Computed values

wolframite-type MgWO4 (P2/c), +1.12% shear strain between [100] and [010] by HSE06+BSE => binding energy of the lowest direct exciton 1.069 eV, energy of the lowest bright exciton 4.032 eV, refractive index at 589 nm with excitons 2.194; vs experimental value: unstrained MgWO4 (P2/c): refractive index = 2.016 (at 1064 nm, middle principal value, prisms)
CsK<sub>2</sub>AsO<sub>4</sub> (I-42m, No. 121), at 5 GPa by HSE06+BSE => binding energy of the lowest direct exciton 1.374 eV, refractive index at 589 nm with excitons 1.735